First-principles data

We ran PBEsol on Ni4AgSn2Sb in I4/mmm and found that its volume is 16.8 Å³/atom.
When Ni2SbPO8 in Imm2 is calculated with SevenNet-0 (machine-learned potential), the volume is 10.0 Å³/atom.
When Mg2TiAl in P4/mmm is calculated with r2SCAN, the volume is 18.3 Å³/atom.
We ran r2SCAN on Sc3CoC4 in Immm and found that its volume is 11.1 Å³/atom. Measurements on Sc3CoC4 (Immm) find a volume of 11.11 Å³/atom (293 K, diffraction).
We ran r2SCAN+rVV10 on Mo2GaC in R3m and found that its volume is 13.1 Å³/atom.
We ran r2SCAN on YCu4Al8Si in I4/mmm and found that its volume is 16.2 Å³/atom.
When Na2Li2MnO4 in C2/m is calculated with r2SCAN+U, the volume is 10.5 Å³/atom.
We ran r2SCAN+SOC on IrIn in Pm-3m and found that its volume is 16.8 Å³/atom.
When Y5Bi4Te in I4/m is calculated with r2SCAN+rVV10, the volume is 30.7 Å³/atom.
We ran mBEEF on AlLa2Y in I-4m2 and found that its volume is 29.3 Å³/atom.
We ran r2SCAN on ZrPdAg in P6_3/mmc and found that its volume is 18.1 Å³/atom.
When CdHfN2 in I-42d is calculated with MACE-MPA-0+D3(BJ) (machine-learned potential), the volume is 15.4 Å³/atom.
When RbRhS2 in R3m is calculated with PBEsol, the volume is 20.5 Å³/atom.
We ran r2SCAN+D3(BJ) on C4H4O2 in P2_1 (+3% (001) biaxial strain) and found that its volume is 10.1 Å³/atom. In the lab, unstrained C4H4O2 (P21) shows a volume of 10.86 Å³/atom (298 K, diffraction).
We ran r2SCAN+rVV10 on Hg2PaF7 in Cc and found that its volume is 15.5 Å³/atom.
We ran r2SCAN+rVV10 on KAcTiS4 in P2_1/m and found that its volume is 27.6 Å³/atom.
When Sr2ZnPoO6 in C2/m is calculated with r2SCAN, the volume is 13.4 Å³/atom.
When In2WO6 in P321 is calculated with HSE06, the volume is 12.2 Å³/atom.
We ran r2SCAN on Ti2RuZn in P4/mmm (+1% uniaxial deformation along [001]) and found that its volume is 14.9 Å³/atom.
We ran HISS on NbPt2 in Immm (+1% uniaxial deformation along [010]) and found that its volume is 15.5 Å³/atom. As measured, unstrained NbPt2 (Immm) has a volume of 15.60 Å³/atom (diffraction).
We ran r2SCAN on MoPt2Si3 in Pmc2_1 and found that its volume is 14.7 Å³/atom. Experiment gives it a volume of 14.57 Å³/atom (293 K, diffraction).
When Ba3Sr2Ga2 in C2/m is calculated with r2SCAN, the volume is 44.7 Å³/atom.
When Y6Pt7Ag in R-3 is calculated with MS2, the volume is 20.3 Å³/atom.
We ran r2SCAN on NiAlAm3S7 in P6_3 and found that its volume is 21.4 Å³/atom.